Computed values

When LiSiB in F-43m is calculated with r²SCAN, the enthalpy of formation is 0.23 eV/atom.
When Sc2IrIn in Fm-3m is calculated with r²SCAN, the enthalpy of formation is -0.73 eV/atom.
When TiW2Ni2Ir5 in Amm2 is calculated with r²SCAN, the enthalpy of formation is -0.38 eV/atom.
When Sr2BiScO6 in R-3 is calculated with r²SCAN, the enthalpy of formation is -2.67 eV/atom.
Measurements on SrSi (Cmcm) find a formation enthalpy of -103.4 kJ/mol, or -0.5358 eV/atom (powder, 298 K, Knudsen effusion mass spectrometry and weight loss). We ran r²SCAN on CrB-type SrSi and found that its enthalpy of formation is -0.55 eV/atom.
When Cs3NbS4 in I-43m is calculated with r²SCAN+rVV10, the enthalpy of formation is -1.45 eV/atom.
We ran PBE on BaIr2B2 in I4/mmm and found that its enthalpy of formation is -0.51 eV/atom.
When Rb4BiBr3 in P3121 is calculated with r²SCAN+rVV10, the enthalpy of formation is -1.55 eV/atom.
When InGaSe2 in R3m is calculated with PBE+D3, the enthalpy of formation is -0.54 eV/atom.
We ran r²SCAN on SrAu5 in P6/mmm and found that its enthalpy of formation is -0.48 eV/atom.
When Rb3NbO4 in Pmn21 is calculated with r²SCAN, the enthalpy of formation is -2.34 eV/atom.
We ran r²SCAN+rVV10 on Rb2Na2BaP2 in R-3m and found that its enthalpy of formation is -0.58 eV/atom.
When TiMoC in P3m1 is calculated with PBEsol, the enthalpy of formation is -0.52 eV/atom.
We ran r²SCAN on MgIr2B2 in P4/nmm and found that its enthalpy of formation is -0.37 eV/atom.
We ran r²SCAN on SrAu in Pm-3m and found that its enthalpy of formation is -0.77 eV/atom.
We ran PBE on Ba7Au5P6 in P3m1 (no spin) and found that its enthalpy of formation is -0.90 eV/atom.
When Ge2N2S in Cmc21 is calculated with HSE06, the enthalpy of formation is -0.14 eV/atom.
We ran r²SCAN on Rb2VO2(AsO4) in P21 and found that its enthalpy of formation is -2.10 eV/atom.
When NdRe6Si2 in I4/mmm is calculated with r²SCAN, the enthalpy of formation is -0.33 eV/atom.
We ran PBE on Ce2ZnAs4 in P-4m2 and found that its enthalpy of formation is -0.90 eV/atom.
When OsGe2 in C2/m is calculated with r²SCAN, the enthalpy of formation is -0.06 eV/atom.
We ran PBE on PrPt2B in P6222 and found that its enthalpy of formation is -0.90 eV/atom.
When GaAlN2 in P4/mmm is calculated with PBE (remark: doubtful: it includes the strain energy of another functional's geometry), the enthalpy of formation is -0.55 eV/atom.
When Pt5Bi in C2/m is calculated with r²SCAN+rVV10, the enthalpy of formation is 0.02 eV/atom.
We ran r²SCAN on LiBaN in Pnma and found that its enthalpy of formation is -0.52 eV/atom.
When an ultrathin sheet of SnPtS4 in C2/m (1-layer slab) is calculated with PET-OMat-S (machine-learned potential) (remark: doubtful: it includes the strain energy of another functional's geometry), the enthalpy of formation is -0.40 eV/atom.
When RbTcF8 in I4mm is calculated with r²SCAN, the enthalpy of formation is -2.21 eV/atom.
When NdAuSb in P63/mmc is calculated with r²SCAN, the enthalpy of formation is -1.05 eV/atom.
We ran HSE06 on LiInSi2O6 clinopyroxene and found that its enthalpy of formation is -2.52 eV/atom.
We ran PBE on Li6Zn2Si in P-3m1 and found that its enthalpy of formation is -0.22 eV/atom.
When Ho3Pt2Al3Si in P-62m is calculated with PBE, the enthalpy of formation is -0.91 eV/atom.
In experiments on PbWO4 (I41/a), the formation enthalpy is -1121 kJ/mol (298 K). When PbWO4 in I41/amd is calculated with r²SCAN+rVV10, the enthalpy of formation is -2.04 eV/atom.